Computed values

Formula  Symmetry  Case  experimental value  Theory  Remark  Formation enthalpy [eV per atom]
Ni2Au  I4/mmm  -  -  rSCAN  doubtful: it includes the strain energy of another functional's geometry  0.12
monoclinic KNa(SH)₂  C2/m  -  -  r2SCAN+rVV10  -  -0.86
orthorhombic Sr₂HgSbAs  Cmc2₁  -  -  r2SCAN+rVV10  -  -1.02
skutterudite Sn₃Ir₂S₃  -  -  -  r2SCAN+rVV10  -  -0.57
AuCu3-type LaPd₃  -  -  -  optB88-vdW  -  -0.84
orthorhombic BaGa₂Sn₄  Cmmm  -  -  r²SCAN  -  -0.19
trigonal Re₂AgB₃  P3̄m1  -  -  GGA-PBEsol  -  -0.31
Sc2O2S  P63/mmc  -  formation enthalpy = -1828 kJ/mol (hexagonal, 298 K)  HSE  -  -3.23
monoclinic Y₂Mo₄O₁₅  P2₁/c  -  -  HSE  -  -2.45
Sr2Au3Ga4Bi  P-4m2  -  -  r²SCAN  -  -0.56
monoclinic Co₂NiCuAl₂In₂  Pm  SL with (m, n) = (2, 2)  -  HSE  doubtful  -0.23
orthorhombic Ti₂TaSn  Cmcm  -  -  r²SCAN  -  -0.30
orthorhombic In₃GaAs₂Sb₂  Pmm2  -  -  MS-PBEl  doubtful: it includes the strain energy of another functional's geometry  -0.16
hexagonal MgO (magnesium oxide)  P6₃/mmc  -  MgO (Fm-3m): formation enthalpy = -601.7 kJ/mol (298 K, Kubaschewski thermochemical tables)  r²SCAN  -  -2.93
tetradymite (Bi₂Te₂S)  -  -  -  rev-vdW-DF2  -  -0.30
tetragonal BaPbCd₂F₈  I4̄m2  -  -  r²SCAN  -  -2.89
orthorhombic BaCaZnSe₃  Cmcm  -  -  r2SCAN+rVV10  -  -1.85
monoclinic Co₄GeP₃  Pm  -  -  r²SCAN  -  -0.43
monoclinic TiRhAg  C2/c  -  -  vdW-DF-C09  doubtful: it includes the strain energy of another functional's geometry  -0.35
cubic TaNb  Pm3̄m  -  -  r²SCAN  -  0.00
hexagonal TiSiO₄ (titanium orthosilicate)  P6₃mc  -  -  vdW-DF-C09  doubtful: it includes the strain energy of another functional's geometry  -2.89
dolomite-type barium titanium borate  -  -  -  r²SCAN  -  -3.05
AuGaZrO4  C2/c  -  -  r²SCAN  -  -2.28
cubic VCoGe  F4̄3m  -  -  GGA-PBEsol  -  -0.44